Computed values

Calculations on Mg3Hg2Se5 in R3m (cell parameters taken from Cd3Hg2Se5) with DFT-LDA yield a theoretical minimum direct energy gap of 0.290 eV. Calculations on Ni5Ag in P4/mmm with OFR2 yield a near-Fermi-level density of states (DOS, window half-width ≈ 0.2 eV) of 1.333 states/eV per atom, a near-EF spin polarization of -73.97 % and a maximum atom-resolved spin moment of 0.682 μ_B. With r²SCAN + SOC, we obtain for iron carbide (Fe3C) in R-3c a magnetocrystalline anisotropy constant of 1.08 MJ/m³, a MCA energy of 0.091 meV per magnetic atom, an anisotropy field Ba of 1.4 T, a κ (magnetic hardness) of 0.59, an upper limit of the energy product of 788 kJ/m³ and a net spin magnetization of 1.99 T. Experiment gives Fe3C (Pnma) a saturation magnetisation of 1.495 T. Experiment gives Fe3C (cementite, Pnma) a magnetic anisotropy constant of 0.334 MJ/m³ (single crystal, 5 K, magnetocrystalline anisotropy energy, easy axis c, hard axis a). With HSE06+BSE, we obtain for osmium(VIII) oxide (OsO4) in I-42m (at 4 GPa) a lowest dipole-allowed exciton energy of 3.180 eV. With r2SCAN meta-GGA, we obtain for K2Be(C2O4)2 in Pnma an average electron effective mass of 19.00 m_0. With r2SCAN meta-GGA, we obtain for Sc4AsSe2S in P2/m an average volume per atom of 19.8 A^3/atom. Calculations on C15H19NO2S in P-1 with r²SCAN+rVV10 shifted to the HSE06 gap yield a static index of refraction (electronic only) of 1.75, an electronic contribution to the dielectric constant of 3.08, a n(589 nm) of 1.81, an optical anisotropy Δn in the long-wavelength limit of 0.233, a 589 nm birefringence of 0.285 and an absorption threshold for vertical transitions at α = 1 μm⁻¹ of 2.60 eV. Calculations on HgMg3STe3 in R3m with r2SCAN meta-GGA yield a theoretical band-gap energy of 0.96 eV. With MACE-MPA-0 (machine-learned potential), we obtain for NaB2NbO6 in R-3 a single-crystal elastic constant C44 of 11.55 GPa and a Poisson's ratio from the Hill-averaged bulk and shear moduli of 0.243. Calculations on GaPoI in Pnnm with r²SCAN+rVV10 yield an energy above the convex hull of 0.0 meV/atom, an E_coh of 2.71 eV per atom, a crystal density of 6.29 g/cc and a formation energy per atom including spin-orbit coupling of -0.345 eV per atom. With r2SCAN meta-GGA, we obtain for NaNbN2 in R3 a bulk elastic modulus of 47 GPa. Calculations on Ti3Fe8Al in R3m with r2SCAN meta-GGA yield an Al magnetic moment of -0.13 μ_B. Calculations on Ba3Zn4Si2 in C2/m with r2SCAN meta-GGA yield an elastic constant C11 of 71.4 GPa, an elastic constant C12 of 21.5 GPa, an elastic constant C13 of 26.8 GPa, an elastic constant C22 of 88.8 GPa, an elastic constant C23 of 24.2 GPa and an elastic constant C33 of 68.1 GPa. Calculations on KSn2Br5 in I4/mcm with r²SCAN+rVV10 yield a ⟨V_Bader⟩(K) of 21.7 Å^3, a ⟨V_Bader⟩(Sn) of 23.1 Å^3 and a ⟨V_Bader⟩(Br) of 35.7 Å^3. Calculations on amorphous Si48Y36Al16 oxide with r²SCAN+rVV10 (remark: a learned potential made the glass) yield a volumetric mass density of 3.62 g/cc. Calculations on CaAlAtO6 in P-31c with r²SCAN + SOC yield a SOC-induced valence-band spin splitting of 0.00 meV, a linear-in-k valence-band spin-splitting parameter of 0.00 eV Å, a spin-splitting energy ΔE (CB) of 0.00 meV and a coefficient α of the linear-in-k spin splitting in the conduction band of 0.00 eV Å. Calculations on BaRh2P2 in I4/mmm with r2SCAN meta-GGA yield a heat capacity per unit mass at 300 K of 0.295 J/(g K). With r2SCAN meta-GGA, we obtain for Ba2Sr8Pd in P-1 an elastic constant C45 of 3.8 GPa, an elastic constant C46 of -0.1 GPa and an elastic constant C56 of 0.0 GPa. With r2SCAN meta-GGA, we obtain for V3MnFe2 in P4/mmm an E_f of -0.12 eV per atom. Calculations on double perovskite Ba2LuIrO6 with r2SCAN meta-GGA yield a mean Ir spin moment together with the spin it induces in its surroundings of 1.98 μ_B. Calculations on NbReSi in P-62m (spin-orbit: if heavy) with Eliashberg theory (on r²SCAN's linear response, with PBEsol's spin-orbit correction) yield a Tc from the isotropic Eliashberg equations using r2SCAN with any SOC correction applied of 8.4 K, a Tc (anisotropic Eliashberg, r2SCAN, any SOC correction included) of 9.2 K, an electron-phonon coupling strength from r²SCAN with any correction for spin-orbit interaction of 0.86, a logarithmic average phonon frequency ω_log in r2SCAN, including any spin-orbit correction of 16.9 meV, a γ (r2SCAN, with SOC correction if any) of 9.08 mJ/(mol K²) and a clean-limit London penetration depth (r2SCAN, with any spin-orbit correction) of 101 nm. With r2SCAN meta-GGA, we obtain for SrCuZn in C2/m a width of the hyperbolic region of 0.00 eV and an average interband ε₂ between 800 and 2500 nm of 40. With DFT (PBEsol), we obtain for CeN in Fm-3m (+1% biaxial strain in the (111) plane, other dimensions held) a near-Fermi-level density of states (DOS, window half-width ≈ 0.2 eV) of 1.303 states/eV per atom, a Fermi velocity averaged over the Fermi surface of 2.198 10⁵ m/s, a strain energy of 3.383 meV/atom and an average in-plane stress (σxx + σyy)/2 (tensile > 0) of 3.684 GPa. With r²SCAN+U, we obtain for Na2BaMn(PO4)2 in P-3m1 a NN P–O separation of 1.53 angstrom, a NN Mn–O separation of 2.15 angstrom, a NN Na–O separation of 2.34 angstrom and a NN Ba–O separation of 2.76 angstrom. Calculations on Mg2PN3 in Cmc21 ([001] axis strained uniaxially by +0.75%) with N12 yield an average volume per atom of 10.5 A^3/atom. As measured, unstrained Mg2PN3 (Cmc21) has a volume of 10.87 Å³/atom (diffraction). With r²SCAN + SOC, we obtain for C8H20N2O2Sn in Aea2 a r2SCAN gap with SOC of 3.92 eV. With r2SCAN meta-GGA, we obtain for Y2Ru3Ga in P63/mmc a CIELAB lightness of 81, an a* value of -1, a b* coordinate in CIELAB colour space of 3 and a chroma (C*ab) of 3. Calculations on ZrTiGa2 in P4/mmm with r2SCAN meta-GGA yield a Vzz(Zr) of 1.69 ×10²¹ V/m², an EFG asymmetry parameter η at the Zr site of 0.27, a magnitude of CQ(Zr) of 7.20 MHz, a max. NQR freq. (Zr) of 2.13 MHz, a Vzz(Ti) of 2.16 ×10²¹ V/m² and an EFG asymmetry parameter η at the Ti site of 0.25. With r²SCAN+rVV10, we obtain for Rb2MnSe2 in Ibam (calculated at 300 K) a median velocity of phonons carrying heat along the best-conducting direction of 1.3 km/s and a median heat-carrier lifetime in the most thermally conductive direction of 5.6 ps. Calculations on InGa3PSb3 in Amm2 with DFT (PBEsol) yield a lowest zone-center optical phonon frequency (negative if imaginary) of 24.86 cm^-1, a direction-averaged lattice contribution to the thermal conductivity at 300 K of 6.238 W/(m K) and an average lattice thermal conductivity of the isotopically pure crystal at 300 K of 6.292 W/(m K). With r2SCAN meta-GGA, we obtain for Sr3IrIn3Ge2 in P-62m an unscreened Drude ħω_p of 3.06 eV, a minimum Drude plasma frequency over polarization directions of 2.33 eV, a lowest plasmon energy of 12.27 eV, a solar absorptivity of the opaque material of 49 %, a light transmittance τv of a 10 nm layer of 23 % and a width of the hyperbolic region of 0.04 eV. Calculations on the (100) surface of SrGa2O4 in P21/c (ending in O over O and Ga) with r2SCAN meta-GGA yield a γ_surf of 0.97 J m-2.